Simulation summary

At the GGA-PBEsol level, B20 PtAl (space group P213) (at 5 GPa) shows a lowest optical phonon frequency at Γ (imaginary shown as negative) of 106.0 1/cm, an average linear thermal expansion coefficient at room temperature of 8.083 10⁻⁶/K, a macroscopic Grüneisen parameter at room temperature of 2.067, an isobaric heat capacity at room temperature of 45.88 J/(mol K) and an entropy at 298.15 K of 59.68 J/(mol K).
According to GGA-PBEsol, NaYS2 (space group R-3m) has a lowest optical phonon frequency at Γ (imaginary shown as negative) of 128.3 1/cm, an average linear thermal expansion coefficient at room temperature of 17.10 10⁻⁶/K, a linear thermal expansion coefficient perpendicular to the c axis at room temperature of 12.41 10⁻⁶/K, a c-axis coefficient of thermal expansion (CTE) at room temperature of 26.46 10⁻⁶/K, a macroscopic Grüneisen parameter at room temperature of 1.393 and an isobaric heat capacity at room temperature of 94.76 J/(mol K).
At the GGA-PBEsol level, zinc metasilicate ilmenite (ZnSiO3) shows a lowest optical phonon frequency at Γ (imaginary shown as negative) of 142.9 1/cm, an average linear thermal expansion coefficient at room temperature of 7.503 10⁻⁶/K, a linear thermal expansion coefficient perpendicular to the c axis at room temperature of 5.414 10⁻⁶/K, a c-axis coefficient of thermal expansion (CTE) at room temperature of 11.68 10⁻⁶/K, a macroscopic Grüneisen parameter at room temperature of 1.464 and an isobaric heat capacity at room temperature of 84.95 J/(mol K). When ZnSiO3 (phase not stated) is measured, the heat capacity is 84.8 J/(mol K) (298 K).
At the GGA-PBEsol level, M'-type yttrium tantalate (YTaO4) shows a lowest optical phonon frequency at Γ (imaginary shown as negative) of 119.7 1/cm, an average linear thermal expansion coefficient at room temperature of 7.641 10⁻⁶/K, a macroscopic Grüneisen parameter at room temperature of 1.329, an isobaric heat capacity at room temperature of 114.96 J/(mol K) and an entropy at 298.15 K of 114.12 J/(mol K). When it is measured, the standard entropy is 115.6 J/(mol K) (M' monoclinic, powder, 298 K, cryogenic heat capacity measurements). When YTaO4 (C2/c) is measured, the linear thermal expansion coefficient is 10 10⁻⁶/K (polycrystal, 298 to 1673 K, push-rod dilatometry).
According to GGA-PBEsol, cubic LiPdAl₂ (space group Fm3̄m) has a lowest optical phonon frequency at Γ (imaginary shown as negative) of 198.5 1/cm, an average linear thermal expansion coefficient at room temperature of 13.31 10⁻⁶/K, a macroscopic Grüneisen parameter at room temperature of 1.747, an isobaric heat capacity at room temperature of 88.72 J/(mol K) and an entropy at 298.15 K of 98.12 J/(mol K).
According to GGA-PBEsol, Sc3In (space group Pm-3m) has a lowest optical phonon frequency at Γ (imaginary shown as negative) of 143.9 1/cm, an average linear thermal expansion coefficient at room temperature of 12.10 10⁻⁶/K, a macroscopic Grüneisen parameter at room temperature of 1.292, an isobaric heat capacity at room temperature of 101.12 J/(mol K) and an entropy at 298.15 K of 145.40 J/(mol K).
According to GGA-PBEsol, D022 titanium trialuminide (TiAl3) (at 3 GPa) has a lowest optical phonon frequency at Γ (imaginary shown as negative) of 211.1 1/cm, an average linear thermal expansion coefficient at room temperature of 9.455 10⁻⁶/K, a linear thermal expansion coefficient perpendicular to the c axis at room temperature of 9.504 10⁻⁶/K, a c-axis coefficient of thermal expansion (CTE) at room temperature of 9.358 10⁻⁶/K, a macroscopic Grüneisen parameter at room temperature of 1.460 and an isobaric heat capacity at room temperature of 88.80 J/(mol K). In experiments on TiAl3 (I4/mmm) at ambient pressure, the linear thermal expansion coefficient is 14 10⁻⁶/K and the linear thermal expansion coefficient is 13.5 10⁻⁶/K. In experiments on TiAl3 (I4/mmm) at ambient pressure, the heat capacity is 98.38 J/(mol K) (298 K).
According to GGA-PBEsol, rhombohedral zinc germanium nitride (ZnGeN2) (space group R3m) has a lowest optical phonon frequency at Γ (imaginary shown as negative) of 119.8 1/cm, an average linear thermal expansion coefficient at room temperature of 4.796 10⁻⁶/K, a linear thermal expansion coefficient perpendicular to the c axis at room temperature of 4.596 10⁻⁶/K, a c-axis coefficient of thermal expansion (CTE) at room temperature of 5.197 10⁻⁶/K, a macroscopic Grüneisen parameter at room temperature of 0.897 and an isobaric heat capacity at room temperature of 73.28 J/(mol K).
At the PET-OMAD-S (machine-learned potential) level, cubic WV₂Ru (space group Fm3̄m) shows a lowest optical phonon frequency at Γ (imaginary shown as negative) of 208.7 1/cm, an average linear thermal expansion coefficient at room temperature of 6.100 10⁻⁶/K, a macroscopic Grüneisen parameter at room temperature of 1.627, an isobaric heat capacity at room temperature of 92.24 J/(mol K) and an entropy at 298.15 K of 108.44 J/(mol K).
According to PET-OMAD-S (machine-learned potential), tetragonal platinum(II) sulfide (PtS) (space group P4₂/mmc) has a lowest optical phonon frequency at Γ (imaginary shown as negative) of 105.4 1/cm, an average linear thermal expansion coefficient at room temperature of 7.178 10⁻⁶/K, a linear thermal expansion coefficient perpendicular to the c axis at room temperature of 6.159 10⁻⁶/K, a c-axis coefficient of thermal expansion (CTE) at room temperature of 9.216 10⁻⁶/K, a macroscopic Grüneisen parameter at room temperature of 1.335 and an isobaric heat capacity at room temperature of 44.02 J/(mol K). Measurements on it find a heat capacity of 43.4 J/(mol K) (298.15 K, evaluated table of thermochemical data).
At the GGA-PBEsol level, D022 NbGa₃ shows a lowest optical phonon frequency at Γ (imaginary shown as negative) of 90.32 1/cm, an average linear thermal expansion coefficient at room temperature of 11.12 10⁻⁶/K, a linear thermal expansion coefficient perpendicular to the c axis at room temperature of 10.62 10⁻⁶/K, a c-axis coefficient of thermal expansion (CTE) at room temperature of 12.10 10⁻⁶/K, a macroscopic Grüneisen parameter at room temperature of 1.811 and an isobaric heat capacity at room temperature of 96.32 J/(mol K).
At the PET-OMAD-S (machine-learned potential) level, cubic Li₂PtIn (space group F4̄3m) shows a lowest optical phonon frequency at Γ (imaginary shown as negative) of 134.7 1/cm, an average linear thermal expansion coefficient at room temperature of 16.37 10⁻⁶/K, a macroscopic Grüneisen parameter at room temperature of 1.603, an isobaric heat capacity at room temperature of 91.84 J/(mol K) and an entropy at 298.15 K of 128.24 J/(mol K).
According to GGA-PBEsol, rhombohedral BaHgO₂ (space group R3̄m) has a lowest optical phonon frequency at Γ (imaginary shown as negative) of 76.00 1/cm, an average linear thermal expansion coefficient at room temperature of 6.572 10⁻⁶/K, a linear thermal expansion coefficient perpendicular to the c axis at room temperature of 7.487 10⁻⁶/K, a c-axis coefficient of thermal expansion (CTE) at room temperature of 4.742 10⁻⁶/K, a macroscopic Grüneisen parameter at room temperature of 0.607 and an isobaric heat capacity at room temperature of 87.68 J/(mol K).
At the GGA-PBEsol level, trigonal Pb₂CdS₂Se (space group P3̄m1) shows a lowest optical phonon frequency at Γ (imaginary shown as negative) of 50.54 1/cm, an average linear thermal expansion coefficient at room temperature of 18.84 10⁻⁶/K, a linear thermal expansion coefficient perpendicular to the c axis at room temperature of 15.90 10⁻⁶/K, a c-axis coefficient of thermal expansion (CTE) at room temperature of 24.71 10⁻⁶/K, a macroscopic Grüneisen parameter at room temperature of 2.216 and an isobaric heat capacity at room temperature of 150.84 J/(mol K).
At the DFT-LDA level, cubic lithium magnesium nitride (LiMgN) (space group F4̄3m) shows a lowest optical phonon frequency at Γ (imaginary shown as negative) of 466.4 1/cm, an average linear thermal expansion coefficient at room temperature of 12.06 10⁻⁶/K, a macroscopic Grüneisen parameter at room temperature of 1.374, an isobaric heat capacity at room temperature of 54.00 J/(mol K) and an entropy at 298.15 K of 39.30 J/(mol K).
At the PET-OMAD-S (machine-learned potential) level, Os (space group P63/mmc) (at 3 GPa) shows a lowest optical phonon frequency at Γ (imaginary shown as negative) of 168.9 1/cm, an average linear thermal expansion coefficient at room temperature of 3.964 10⁻⁶/K, a linear thermal expansion coefficient perpendicular to the c axis at room temperature of 2.756 10⁻⁶/K, a c-axis coefficient of thermal expansion (CTE) at room temperature of 6.380 10⁻⁶/K, a macroscopic Grüneisen parameter at room temperature of 1.628 and an isobaric heat capacity at room temperature of 23.64 J/(mol K). Experiment gives Os (P63/mmc) at ambient pressure a linear thermal expansion coefficient of 5 10⁻⁶/K (273 to 373 K) and a heat capacity of 24.7 J/(mol K) (300 K). Experiment gives Os (close-packed, P63/mmc) at ambient pressure a Grüneisen parameter of 2. Experiment gives Os (hcp, P63/mmc) at ambient pressure a linear thermal expansion coefficient of 4.9 10⁻⁶/K (in the basal plane). Experiment gives Os (hexagonal, P63/mmc) at ambient pressure a linear thermal expansion coefficient of 5.8 10⁻⁶/K (along c, 298 K).